Computed values

Ga1 P1 S2 Se2 in No. 1 | r²SCAN+rVV10 | isochoric heat capacity (50 K) 41.4 J/(mol K) | isochoric heat capacity (100 K) 79.2 J/(mol K) | isochoric heat capacity (200 K) 117.0 J/(mol K) | isochoric heat capacity (298 K) 132.0 J/(mol K) | isochoric heat capacity (600 K) 144.6 J/(mol K) | isochoric heat capacity (1000 K) 147.6 J/(mol K)
1T-niobium disulfide (NbS2) | PBEsol+DMFT | electronic heat capacity coefficient γ 5.226 mJ/(mol K²); vs experiment: NbS2 (P63/mmc): Sommerfeld coefficient 18.39 mJ/(mol K²) (below 10 K, from the heat capacity, on a polycrystal)
intermetallic Ni2InSn in No. 123 | PBEsol+DMFT | electronic heat capacity coefficient γ 2.952 mJ/(mol K²)
rubidium uranium titanium sulfide (Rb3U2TiS6) in No. 12 | r²SCAN+rVV10 | energy above hull 31 meV/atom | cohesive energy 4.85 eV/atom | states at Fermi level 0.27 per eV per atom | unenhanced Sommerfeld coefficient 7.7 mJ/(mol K²) | density 5.16 g/cm³ | formation energy with spin-orbit coupling -1.682 eV/atom